PdIn2 in Fm-3m by PET-OMAD-S (machine-learned potential) => direction-averaged CLTE at 300 K 18.57 ×10⁻⁶ K⁻¹, Grüneisen constant γ at 300 K 2.419, constant-pressure heat capacity at 300 K 75.81 J/(mol K), entropy at 298.15 K 128.70 J/(mol K)
defect chalcopyrite ZnGa2Te4 in I-4 by PET-OMAD-S (machine-learned potential) => direction-averaged CLTE at 300 K 9.845 ×10⁻⁶ K⁻¹, Grüneisen constant γ at 300 K 0.717, constant-pressure heat capacity at 300 K 169.47 J/(mol K), entropy at 298.15 K 296.73 J/(mol K) [experiment: ZnGa2Te4 (phase not stated): heat capacity = 174.8 J/(mol K) (300 K, smoothed values)]
Fe in Fm-3m, at 7.5 GPa by LDA (remark: doubtful) => direction-averaged CLTE at 300 K 7.524 ×10⁻⁶ K⁻¹, Grüneisen constant γ at 300 K 2.066, constant-pressure heat capacity at 300 K 23.78 J/(mol K), entropy at 298.15 K 24.69 J/(mol K) [experiment: Fe (Im-3m) at ambient pressure: linear thermal expansion coefficient = 12.3 10⁻⁶/K (298 K), Grüneisen parameter = 1.7 (298 K, from compiled expansion), heat capacity = 24.6 J/(mol K) (293 K); Fe (α cubic, Im-3m) at ambient pressure: standard entropy = 27 J/(mol K)]
CuInTeS in Cc by PET-OMAD-S (machine-learned potential) => direction-averaged CLTE at 300 K 6.991 ×10⁻⁶ K⁻¹, Grüneisen constant γ at 300 K 0.773, constant-pressure heat capacity at 300 K 94.80 J/(mol K), entropy at 298.15 K 156.44 J/(mol K)
rock-salt ZrC in Fm-3m by PBEsol => direction-averaged CLTE at 300 K 5.445 ×10⁻⁶ K⁻¹, Grüneisen constant γ at 300 K 1.580, constant-pressure heat capacity at 300 K 37.88 J/(mol K), entropy at 298.15 K 32.66 J/(mol K) [experiment: linear thermal expansion coefficient = 6.93 10⁻⁶/K (face-centred cubic), heat capacity = 37.9 J/(mol K) (298 K), standard entropy = 33.3 J/(mol K) (cubic, 298 K)]
Cd3SnSe4 in Pm-3m by PBEsol => direction-averaged CLTE at 300 K 19.23 ×10⁻⁶ K⁻¹, Grüneisen constant γ at 300 K 2.235, constant-pressure heat capacity at 300 K 203.84 J/(mol K), entropy at 298.15 K 357.12 J/(mol K)
rock-salt RbCl in Fm-3m by PBEsol => direction-averaged CLTE at 300 K 37.60 ×10⁻⁶ K⁻¹, Grüneisen constant γ at 300 K 1.622, constant-pressure heat capacity at 300 K 51.68 J/(mol K), entropy at 298.15 K 95.18 J/(mol K) [experiment: linear thermal expansion coefficient = 40.2 10⁻⁶/K (295 K, compiled room-temperature measurements), Grüneisen parameter = 1.57 (NaCl structure, 298 K, thermodynamic), heat capacity = 12.3 cal/(mol K) (298 K), standard entropy = 95.9 J/(mol K) (298.15 K, evaluated compilation)]
B1 LiF by PET-OMAD-S (machine-learned potential) => direction-averaged CLTE at 300 K 33.14 ×10⁻⁶ K⁻¹, Grüneisen constant γ at 300 K 1.875, constant-pressure heat capacity at 300 K 42.92 J/(mol K), entropy at 298.15 K 35.58 J/(mol K) [experiment: linear thermal expansion coefficient = 32.9 10⁻⁶/K (283 K), Grüneisen parameter = 1.58 (NaCl structure, high-temperature limit), heat capacity = 41.9 J/(mol K) (298.15 K), standard entropy = 35.65 J/(mol K) (rock-salt, 298 K)]
A15 Nb3Sb by r2SCAN => direction-averaged CLTE at 300 K 6.845 ×10⁻⁶ K⁻¹, Grüneisen constant γ at 300 K 1.732, constant-pressure heat capacity at 300 K 96.48 J/(mol K), entropy at 298.15 K 126.88 J/(mol K) [experiment: Nb0.75Sb0.25 (alloy, Pm-3n): heat capacity = 24.45 J/(mol K) (300 K, heat-pulse calorimetry)]
L10 PdCu by PET-OMAD-S (machine-learned potential) => direction-averaged CLTE at 300 K 14.20 ×10⁻⁶ K⁻¹, Grüneisen constant γ at 300 K 2.363, constant-pressure heat capacity at 300 K 48.78 J/(mol K), entropy at 298.15 K 70.38 J/(mol K)
Pd3Pb in Pm-3m by PET-OMAD-S (machine-learned potential) => direction-averaged CLTE at 300 K 15.69 ×10⁻⁶ K⁻¹, Grüneisen constant γ at 300 K 2.746, constant-pressure heat capacity at 300 K 100.80 J/(mol K), entropy at 298.15 K 165.60 J/(mol K)
HfPdSi in Pnma by PBEsol => direction-averaged CLTE at 300 K 7.910 ×10⁻⁶ K⁻¹, Grüneisen constant γ at 300 K 1.847, constant-pressure heat capacity at 300 K 68.82 J/(mol K), entropy at 298.15 K 89.28 J/(mol K)
inverse perovskite Sr3NSb by PET-OMAD-S (machine-learned potential) => direction-averaged CLTE at 300 K 8.246 ×10⁻⁶ K⁻¹, Grüneisen constant γ at 300 K 0.830, constant-pressure heat capacity at 300 K 118.00 J/(mol K), entropy at 298.15 K 195.60 J/(mol K)
Ba in Im-3m by r2SCAN => direction-averaged CLTE at 300 K 19.61 ×10⁻⁶ K⁻¹, Grüneisen constant γ at 300 K 0.765, constant-pressure heat capacity at 300 K 26.09 J/(mol K), entropy at 298.15 K 63.20 J/(mol K) [experiment: linear thermal expansion coefficient = 18 10⁻⁶/K (350 K), Grüneisen parameter = 0.9 (298 K, approximate), heat capacity = 28.1 J/(mol K) (298.15 K, evaluated compilation), standard entropy = 63.2 J/(mol K) (298 K)]
MoWNi8 in P4/m by PET-OMAD-S (machine-learned potential) => direction-averaged CLTE at 300 K 9.449 ×10⁻⁶ K⁻¹, Grüneisen constant γ at 300 K 1.956, constant-pressure heat capacity at 300 K 234.6 J/(mol K), entropy at 298.15 K 283.8 J/(mol K)
chalcopyrite CuBSe2 in I-42d by PBEsol => direction-averaged CLTE at 300 K 7.903 ×10⁻⁶ K⁻¹, Grüneisen constant γ at 300 K 1.131, constant-pressure heat capacity at 300 K 85.44 J/(mol K), entropy at 298.15 K 108.12 J/(mol K)